compound, symmetry, system, theory, remark, result, experiment
Pt3Ge2, "Cmcm, no. 63", -, r2SCAN, -, C11 195 GPa; C12 145 GPa; C13 166 GPa; C22 264 GPa; C23 179 GPa; C33 319 GPa, -
thallous fluoride, "P4/nmm, no. 129", at a pressure of 2 GPa, LDA, -, lowest zone-centre optic mode frequency (negative when imaginary) 44.73 cm⁻¹, -
LiSm2FeO6, "R-3, no. 148", -, r2SCAN+U, -, hole effective mass m_h* in the (001) plane 3.3 mₑ; hole effective mass along [001] 0.78 mₑ, -
Ca3CuAu3, "C2/m, no. 12", -, r2SCAN, -, average Bader charge of Ca 1.41 e; average Bader charge of Cu -0.26 e; average Bader charge of Au -1.32 e, -
GaAl5P6, P31m, -, r2SCAN+rVV10, -, density 2.65 g/cm^3; formation energy with respect to competing phases 8 meV atom⁻¹; cohesive energy per atom 4.27 eV per atom, -
Sc2ZnS, "Cmcm, no. 63", -, PET-OMat-S (machine-learned potential), -, formation energy -1.11 eV per atom, -
La2AuAs2O, "C2/m, no. 12", -, r2SCAN shifted to the HSE06 gap, -, computed excess of the optical onset over the energy gap 0.63 eV; photon energy hν at the 10 per micron onset of direct absorption 1.60 eV; coefficient of direct absorption for 589 nm light 21 per μm; ideal solar conversion efficiency of a 0.5 micron thick PV cell without phonon-assisted absorption 2.4 %, -
KFeSe2, "C2/c, no. 15", -, r2SCAN+rVV10, -, average Bader volume of K 22.0 Å³; average Bader volume of Fe 12.8 Å³; average Bader volume of Se 36.7 Å³, -
TiRhPt, "Imm2, no. 44", -, PET-OMAD-S (machine-learned potential), -, lowest zone-centre optic mode frequency (negative when imaginary) 108.7 cm⁻¹, -
Cs2PaO4, "I4/mmm, no. 139", -, HSE06, -, largest absolute integrated magnetization in any O atomic sphere 0.30 μ_B; largest absolute integrated magnetization in any Pa atomic sphere 0.12 μ_B, -
scheelite-type calcium chromate(VI), -, -, r2SCAN, -, average vibrational frequency of the calcium atoms 186 cm⁻¹; average vibrational frequency of the chromium atoms 444 cm⁻¹; average vibrational frequency of the oxygen atoms 444 cm⁻¹, -
CsGaS3, "P2_1/c, no. 14", -, r2SCAN+rVV10, -, conduction-band effective mass 2.10 mₑ, -
La2NiRhB2N2, P-4m2, -, r2SCAN, -, cell volume per atom 13.5 A^3/atom, -
cubic Fe(111)/cubic Li2Te(111), -, -, r2SCAN+rVV10, -, minimum atom–atom distance between film and substrate 2.60 angstrom; interfacial dipole energy 1.29 eV, -
Cu12Sb4S13, "I-43m, no. 217", -, r2SCAN0, -, formation energy -0.37 eV per atom, "formation enthalpy -929 kJ/mol, or -0.332 eV per atom (at 298 K, by electromotive force measurements)"
CaTh3N4, "Cmmm, no. 65", -, r2SCAN+rVV10, -, rigidity modulus 84 GPa; elastic modulus (E) 216 GPa, -
ordered AgIn0.5Al0.5SSe, "P1, no. 1", -, HSE06, -, computed minimum direct energy gap 1.905 eV, -
PdCu6Ge, "P-6m2, no. 187", -, MACE-MPA-0 (machine-learned potential), -, lowest zone-centre optic mode frequency (negative when imaginary) 87.31 cm⁻¹, -
GdIrI6, "C2, no. 5", -, r2SCAN+rVV10, -, absolute local spin moment on Gd including SOC 6.97 μ_B; net spin magnetic moment including spin–orbit interaction 6.98 μB per formula unit, -
La5Sn3S, "P6_3/mcm, no. 193", -, r2SCAN, -, average Bader volume of La 25.5 Å³; average Bader volume of Sn 43.6 Å³; average Bader volume of S 25.7 Å³, -
FrYSe2, "R-3m, no. 166", under uniaxial strain of +0.8% in the [11-20] direction, HSE06, without LO-TO splitting, highest optical phonon frequency at Γ 202 cm⁻¹, -
C15 ZrFe2, "Fd-3m, no. 227", -, vdW-DF-cx, -, compression modulus 170 GPa, "bulk modulus 129 GPa (polycrystal, sound velocities)"
Hf3Zr3CoSb2, P-62m, -, r2SCAN, -, formation energy -0.60 eV per atom, -
Ta2W2O11, "R-3m, no. 166", "O monovacancy, Wyckoff site 18h, x = 0.16, y = 0.84, z = 0.08", HSE06, further charges may be stable, E(+/2+) - E_VBM 3.12 eV; E_CBM - E(+/2+) 1.19 eV; E(0/+) - E_VBM 3.25 eV; E_CBM - E(0/+) 1.05 eV, -
"W(100) (Im-3m)/orthorhombic PdGe(111), coincidence cell 3", -, -, r2SCAN+rVV10, -, work of separation 4.42 J/m2; minimum atom–atom distance between film and substrate 2.49 angstrom, -
Y5Ag4Ga, "P4/mmm, no. 123", -, r2SCAN, -, principal component of the electric field gradient at the gallium site -2.89 ×10²¹ V/m²; asymmetry parameter η of the Ga EFG tensor 0.00; unsigned quadrupole coupling constant (QCC) of Ga 12.0 MHz; highest NQR transition frequency for Ga 5.98 MHz, -
B1 lithium chloride, -, -, HSE06, -, cell volume per atom 16.8 A^3/atom, volume 17.00 Å³/atom (diffraction)
YPdZnGa2, "I-4m2, no. 119", -, r2SCAN, -, cell volume per atom 18.1 A^3/atom, -
RbNdBeF6, P21/m, -, HSE06, 4f levels left out, computed bandgap 9.59 eV, -
Mn5(SO4)(OH)8, P-1, -, r2SCAN+U, -, conduction-band effective mass 0.48 mₑ, -
Pb2SnAt6, C2/m, -, r2SCAN+rVV10, -, E_above_hull 0.0 meV atom⁻¹; density 7.53 g/cm^3; formation energy with SOC -0.375 eV per atom, -
Fe15O16, "C2/m, no. 12", -, r2SCAN+U, -, effective density of states for holes at T = 300 K 1.2e+21 per cm³; energy offset ΔE to the next same-spin valence band 0.09 eV; energy spacing ΔE between the α- and β-spin valence-band tops 0.10 eV, -